{"compound": "MoF3", "space_group": "R-3c, rhombohedral", "method": "PBE", "largest local moment [Bohr magnetons]": 1.61, "net magnetization [T]": 0.00, "energy of the lowest non-ferromagnetic order relative to the ferromagnetic state [meV per magnetic atom]": -92, "experiment": "ordered moment = 3 μB (rhombohedral VF3 type, for Mo, approximate, neutron diffraction)"}
{"compound": "ScMg3", "space_group": "Fm-3m, cubic", "method": "r²SCAN", "magnetic moment per atom [μ_B/atom]": 0.0}
{"compound": "Li2Al", "space_group": "Cmcm, orthorhombic", "method": "PBEsol", "product λ⟨ω²⟩ of EPC constant and mean square phonon frequency [meV²]": 281, "logarithmically averaged phonon energy ħω_log [meV]": 23.3}
{"compound": "anhydrite II (CaSO4)", "method": "r²SCAN", "cell length a [Å]": 6.998, "length of lattice vector b [Å]": 6.209, "lattice constant c [Å]": 7.009, "calculated density [g/cm^3]": 2.969, "average nearest-neighbor distance ⟨dNN⟩ [Å]": 1.621, "shortest S–X distance (X in the first shell) [Å]": 1.475, "experiment": "a = 6.24 Å (oC24, on the paper's own axes), density = 2.9 g/cm³ (anhydrite, given as specific gravity)"}
{"compound": "SrGeOsO5", "space_group": "C2/c, monoclinic", "method": "r²SCAN", "calculated energy gap [eV]": 0.8}
{"compound": "TiVBr2Cl2", "space_group": "P2/c, monoclinic", "system": "transition: Néel", "method": "r2SCAN+U+rVV10 fit to orders", "Curie–Weiss temperature ΘCW from exchange parameters fitted to magnetic orderings [K]": -557, "magnon bandwidth from energy mapping [meV]": 148, "magnon velocity vm by energy-mapping analysis [km/s]": 36.8}
{"compound": "Bi3O3(OH)Cl2", "space_group": "P1, triclinic", "method": "G0W0 with spin-orbit coupling", "calculated energy gap [eV]": 3.9}
{"compound": "BaPbFeO3Br", "space_group": "P4/nmm, tetragonal", "method": "a learned potential, which relaxed it where DFT didn't", "relaxed volume (MLIP only) [Å³ per atom]": 17.83, "ΔEf (MLIP-only relaxation) [eV per atom]": -1.873, "energy relative to competing phases after MLIP-only relaxation [meV/atom]": 109}
{"compound": "chalcopyrite MgSiN2", "method": "r2SCAN, harmonic", "lowest zone-centre optical mode frequency calculated with r2SCAN (negative if imaginary) [cm-1]": 302, "highest q = 0 phonon frequency from the analytic part of the r2SCAN dynamical matrix [cm-1]": 887, "lowest r2SCAN vibrational frequency among modes that double the unit cell (negative for an imaginary mode) [cm-1]": 176, "r2SCAN imaginary soft-mode frequency (most negative value, 0 if none) [cm-1]": 0, "maximum phonon frequency (r2SCAN) [cm-1]": 1014, "mean vibrational frequency from the r²SCAN functional [cm-1]": 530, "experiment": "MgSiN2 (wurtzite-derived orthorhombic, Pna21): highest zone-centre phonon = 1026 cm⁻¹ (powder, Raman)"}
{"compound": "Cd2ZnTeO6", "space_group": "P21/c", "method": "DD-r2SCANH with spin-orbit coupling", "Eg^dir − Eg (DD-r2SCANH) [eV]": 0.00}
{"compound": "B2NP", "space_group": "Cm, monoclinic", "system": "-1.5% [010] uniaxial strain", "method": "PBE+D3(BJ)", "volume per atom [Å³ per atom]": 9}
{"compound": "RhGeAs", "space_group": "Pmn21, orthorhombic", "method": "HSE06", "calculated density [g/cm^3]": 8.34}
{"compound": "cubic BN", "system": "-0.5% isotropic strain within the (111) plane", "method": "PBEsol", "electron band mass [m₀]": 0.38}
{"compound": "NaBeF3", "space_group": "P21", "method": "r2SCAN+rVV10", "volume per atom [Å³ per atom]": 11}
{"compound": "BeZnS2", "space_group": "P-4m2", "method": "PBEsol", "lowest zone-center optical phonon frequency (negative if imaginary) [cm-1]": 144.7}
{"compound": "NaYVO4", "space_group": "P-421m", "method": "HSE06", "magnetic moment per atom [μ_B/atom]": 0.0}
{"compound": "Th3Sn", "space_group": "Pm-3n", "method": "PBE", "formation enthalpy [eV per atom]": -0.1}
{"compound": "Heusler ScPd2In", "space_group": "Fm-3m, cubic", "method": "PBEsol", "superconducting coherence length in the clean limit [nm]": 1436, "product λ⟨ω²⟩ of EPC constant and mean square phonon frequency [meV²]": 68, "clean-limit London penetration depth [nm]": 42, "logarithmically averaged phonon energy ħω_log [meV]": 8.3}
{"compound": "AgPO3", "space_group": "P21/c, monoclinic", "system": "spin-unpolarized", "method": "r2SCAN+rVV10", "calculated density [g/cm^3]": 4.44, "cohesive energy [eV per atom]": 4.73}
{"compound": "SrMgSi", "space_group": "P-6m2, hexagonal", "method": "PBEsol", "mean density of states in a window of roughly ±0.2 eV centred on EF [states/eV per atom]": 0.540, "mean Fermi speed [10⁵ m/s]": 2.860, "Voigt–Reuss–Hill shear modulus [GPa]": 24.20, "modulus of elasticity (Hill average) [GPa]": 60.02, "C11 [GPa]": 94.48, "C12 [GPa]": 31.27}
{"compound": "CeW4B5", "space_group": "Cmcm, orthorhombic", "method": "PBE", "magnetic moment per atom [μ_B/atom]": 0.0}
{"compound": "delta-HfN", "method": "PET-MAD-S 1.6 (machine-learned potential)", "volume per atom [Å³ per atom]": 12, "experiment": "volume = 11.53 Å³/atom (diffraction)"}
{"compound": "zinc-blende GaSb", "space_group": "F-43m", "method": "r2SCAN+rVV10", "calculated Kane parameter Ep for the transition across the lowest direct bandgap [eV]": 18.60}
{"compound": "Zr3Ta2BeSi3", "space_group": "P63/mcm, hexagonal", "system": "spin-unpolarized", "method": "r²SCAN", "B0 [GPa]": 170}
{"compound": "oldhamite (CaS)", "system": "-0.8% isotropic strain within the (111) plane", "method": "r²SCAN", "E_strain [meV/atom]": 1.221, "⟨σ∥⟩ (tension positive) [GPa]": -0.978}
{"compound": "Na2(NO3)Br", "space_group": "Pnma", "method": "r2SCAN+rVV10", "magnetic moment per atom [μ_B/atom]": 0.0}
{"compound": "ZrTi2O3", "space_group": "P-6, hexagonal", "method": "r²SCAN", "calculated density [g/cm^3]": 5.78, "formation energy with respect to competing phases [meV/atom]": 62, "cohesive energy [eV per atom]": 6.73, "DOS(EF) [per eV per atom]": 0.07}
{"compound": "Fe2IrPt", "space_group": "I4/mmm, tetragonal", "method": "r²SCAN", "magnetic moment per atom [μ_B/atom]": 0.0}
{"compound": "Nd4Cu3ReO12", "space_group": "Pmmn", "method": "r²SCAN", "volume per atom [Å³ per atom]": 14}
{"compound": "RhTe", "space_group": "Fm-3m", "method": "r²SCAN", "magnetic moment per atom [μ_B/atom]": 0.0}
{"compound": "zinc-blende ZnSe", "space_group": "F-43m, cubic", "system": "+2% isotropic strain within the (111) plane", "method": "PBE0", "calculated energy gap [eV]": 2.4, "experiment": "unstrained ZnSe (F-43m): band gap = 2.7 eV (bulk)"}
{"compound": "SnSi2Ge3", "space_group": "C222", "system": "-2% biaxial strain in the (001) plane", "method": "HSE06@PBE", "calculated energy gap [eV]": 0.6}